First-principles data

spinel Sc2ZnTe4
functional: r2SCAN+rVV10
3d orbital population per Zn atom (occupied states): 10
barycentre of the filled part of the Zn 3d band referenced to the Fermi energy: -7.36 eV
3d orbital population per Sc atom (occupied states): 1.7
barycentre of the filled part of the Sc 3d band referenced to the Fermi energy: -2.36 eV
5s orbital population per Te atom (occupied states): 1.8
barycentre of the filled part of the Te 5s band referenced to the Fermi energy: -11.02 eV

AlIn3SbAs3 (Pmm2), at 2 GPa
functional: DFT (LDA)
remark: without LO-TO splitting
top zone-centre optical mode: 347 1/cm

Ag2CuVTe4 (P-42m)
functional: r2SCAN+rVV10 and r2SCAN
remark: signs depend on the cell's orientation
piezo constant e14: 0.15 C/m²
piezo constant e36: 0.17 C/m²

Sc2HgS4 (Fd-3m)
functional: DFT (r2SCAN)
electron density-of-states effective mass: 0.14 m0
effective density of states in the conduction band at 300 K: 1.3e+18 per cm³
energy separation between the two lowest conduction bands: 1.33 eV
hole effective mass m_p*: 0.78 m0
density of states effective mass of holes: 2.1 m0
N_V (300 K): 7.4e+19 per cm³

CaAlB3O7 (Cmme)
functional: DFT (r2SCAN)
per-axis rms displacement of Ca atoms from equilibrium at 0 K: 0.051 angstrom
per-axis rms displacement of Al atoms from equilibrium at 0 K: 0.042 angstrom
per-axis rms displacement of B atoms from equilibrium at 0 K: 0.048 angstrom
per-axis rms displacement of O atoms from equilibrium at 0 K: 0.048 angstrom

PbS(111)/Cu2HgSiS4(010) stack
functional: r2SCAN+rVV10
interfacial work of separation: 0.243 J/m²
closest atomic contact across the interface: 3.22 angstrom
interface dipole barrier: -0.250 eV

HfBi2CaO6 (R3), niobium replacing hafnium (Nb_Hf)
functional: hybrid DFT (HSE06)
ε(1+/1-) − E_v: 3.27 eV
E_c − ε(1+/1-): 1.01 eV
ε(1-/3-) − E_v: 3.54 eV
E_c − ε(1-/3-): 0.75 eV

CuSbF6(111) slab (Fm-3m), terminated by a half-occupied layer of Cu, with 3 F beneath
functional: DFT (r2SCAN)
Δz of surface Cu (positive away from the slab center): -1.16 angstrom

Al4Cu3Pt2 (P2/m), palladium replacing copper (Pd_Cu) (next to 5 Al, 2 Cu and 3 Pt), substituted fraction x = 1/12
functional: HISS
near-Fermi-level density of states (DOS, window half-width ≈ 0.4 eV): 0.274 states/eV per atom

Bi4Pd3RhSr2 (P-4m2)
functional: r2SCAN+rVV10
nearest-neighbour Pd–Bi distance: 2.68 angstrom
nearest-neighbour Rh–Bi distance: 2.73 angstrom
nearest-neighbour Sr–Rh distance: 3.53 angstrom

Y2MgC (P63/mmc)
functional: DFT (r2SCAN)
Bader volume averaged over Y sites: 18.6 Å^3
Bader volume averaged over Mg sites: 38.5 Å^3
Bader volume averaged over C sites: 20.3 Å^3

FeBe2Y2Si2O10 (P21/c), 300 K
functional: r2SCAN+U
median phonon mean free path for heat conduction: 42 nm
v_median of heat-carrying phonons: 4.0 km s⁻¹
τ_median of heat-conducting phonons: 9.6 ps

RhCoNaF6 (P312)
functional: DFT (r2SCAN)
formation energy: -2.26 eV atom⁻¹

TiRuSi (Pnma), start: r²SCAN
functional: G0W0's levels and their symmetry (from r2SCAN, with HSE06's spin-orbit coupling)
energy margin of the topological classification (G0W0): 0.38 eV
E_inv (G0W0, negative for inverted bands): 0.38 eV

ZrSe2 (R-3m)
functional: DD-PBE0
computed electronic band gap: 0.85 eV
measured: ZrSe2 (P-3m1): band gap 1.12 eV (single crystal, optical absorption)

amorphous B62La24Si7Ti7 oxide
functional: r2SCAN+rVV10
remark: a learned potential made the glass
vibrational specific heat (harmonic, T = 100 K): 0.232 kJ/(kg K)
vibrational specific heat (harmonic, T = 150 K): 0.334 kJ/(kg K)
vibrational specific heat (harmonic, T = 200 K): 0.418 kJ/(kg K)
vibrational specific heat (harmonic, T = 250 K): 0.488 kJ/(kg K)
vibrational specific heat (harmonic, T = 300 K): 0.547 kJ/(kg K)
vibrational specific heat (harmonic, T = 400 K): 0.639 kJ/(kg K)